DFT results

When Y5Ru2Ge [I4/mcm] is calculated with DFT (PBEsol), the calculated band gap is 0.0 eV.

When Ge2P2S6 [P21/c] (start: r²SCAN) is calculated with GW (G0W0@r2SCAN), the calculated band gap is 3.2 eV.

We ran hybrid DFT (HSE06) on silver diphosphide (AgP2) [P21/c] and found that its calculated band gap is 1.2 eV.

When a nanosheet of indium(II) sulfide (InS) (bilayer, 180° twist, S above a hollow site) is calculated with DFT (PBE), the calculated band gap is 1.3 eV.

We ran hybrid DFT (HSE06) on calcium tungsten oxide (CaWO4) [P2/c] and found that its calculated band gap is 4.9 eV.

We ran hybrid DFT (HSE06) on bismuth orthotantalate (BiTaO4) [Cmc21] and found that its calculated band gap is 4.2 eV. In experiments on BiTaO4 (P-1), the band gap is 2.77 eV (powder, UV-visible diffuse reflectance).

When In2SbPo2 [P-3m1] is calculated with r2SCAN+rVV10, the calculated band gap is 0.0 eV.

We ran hybrid DFT (HSE06) on SrTa2Cl12 [Pa-3] and found that its calculated band gap is 4.1 eV.